First-principles data

Crystal & Space group & Case & observed & Theory & Remark & Result \\
\hline
lead bromide PbBr2 & P63mc & 2D sheet, 3 layers thick & - & DFT-LDA & - & cleavage energy 0.13 J m-2 \\
Mg-Ag-In compound MgAg2In & Fm-3m & - & - & PET-OMAD-S (machine-learned potential) & - & lowest optical phonon frequency at Γ (imaginary shown as negative) 80.40 cm^-1 \\
SiO2 & Cc & - & a = 18.54, b = 4.99, c = 23.83 Å (X-ray diffraction, on the paper's own axes), density 2.3 g/cm³ (tridymite) & r²SCAN & - & a-axis lattice constant 5.077 Å; unit-cell parameter b 8.609 Å; c 8.271 Å; crystal density 2.209 g/cm³; mean NN distance 1.608 Å; conventional unit cell angle β 92.04 deg \\
strontium magnesium nitride SrMg2N2 & P-3m1 & -0.8% (0001) biaxial strain & - & PET-OMAD-S (machine-learned potential) & - & strain energy per atom 1.259 meV/atom; average in-plane normal stress (+ tensile, − compressive) -1.800 GPa \\
scandium titanium nitride ScTi2N3 & P-3m1 & - & - & GGA-PBEsol & - & ρ(300 K) 21.2 μΩ·cm \\
thallium calcium oxide Tl2CaO2 & P-3m1 & - & - & HSE & - & calculated band-gap energy 2.46 eV \\
lutetium scandium tungsten nitride LuScW2N6 & C2/c & - & - & r2SCAN+rVV10 & without LO-TO splitting & highest Γ-point phonon frequency 1062 cm^-1 \\
In3BN4 & R-3m & - & - & r²SCAN & - & volume per atom 10.9 Å³/atom \\